Calculations on MgSnCl6 [P312] with GGA-PBEsol yield a volume of 22.8 Å³/atom.
Calculations on C7H8ClNO [No. 14] with r²SCAN+rVV10 shifted to the HSE06 gap yield an onset of direct absorption at 1 per μm of 3.52 eV, a calculated onset above band gap of 0.06 eV, an onset of direct absorption at 10 per μm of 3.70 eV, a direct absorption at 589 nm of 0.00 per μm and an efficiency of an ideal solar cell 0.5 μm thick by direct absorption of 1.2 %.
With r²SCAN, we obtain for a-Fe71Ni16B13 (remark: a learned potential made the glass) a density of 7.650 g/cm³, a mean coordination of 12.23, a mean bond length of 2.495 Å and a formation energy of 0.045 eV/atom.
Calculations on rocksalt InTe (111) (outermost layer Te, subsurface In) with r²SCAN+rVV10 yield a work function of 5.08 eV.
Calculations on negative charge carriers (e⁻) in SbAsTe3 [No. 12] with HSE06 + SOC yield a Seebeck coefficient at 900 K (doping 1e+18 per cm³) of -99 μV/K, a Seebeck coefficient at 900 K (doping 1e+19 per cm³) of -207 μV/K, a Seebeck coefficient at 900 K (doping 1e+20 per cm³) of -217 μV/K and a Seebeck coefficient at 900 K (doping 1e+21 per cm³) of -73 μV/K.
With r²SCAN, we obtain for Ca6Ni2Cu [No. 71] a states at the Fermi level per eV per atom of its element (Ca 3d) of 0.50, a states at the Fermi level per eV per atom of its element (Ni 3d) of 0.35 and a states at the Fermi level per eV per atom of its element (Cu 3d) of 0.056.
With vdW-DF3-opt2, we obtain for YbAs [No. 225] a lattice constant a of 5.749 Å. In experiments on it, a = 5.698 Å (diffraction).
Calculations on VMo [No. 221] with r²SCAN yield a calculated band gap of 0.00 eV.
Calculations on BaSe [Pm-3m] with r²SCAN+rVV10 yield an elastic constant (C11) of 111 GPa, an elastic constant (C12) of 12.3 GPa and an elastic constant (C44) of 13.2 GPa.
Calculations on NdRhGe3 [No. 107] with r²SCAN with the coupling to phonons yield a Sommerfeld coefficient γ in r2SCAN of 5.21 mJ/(mol K²).
Calculations on ScLa [No. 129] with GGA-PBEsol yield a volume of 28.6 Å³/atom.
With r²SCAN+rVV10, we obtain for C11H11BrN2O2 [No. 4] a hole mass (at 2° from a) of 1.2 m_e, a hole mass (along b) of 6.9 m_e and a hole mass (at 2° from the normal to the ab plane) of 16 m_e.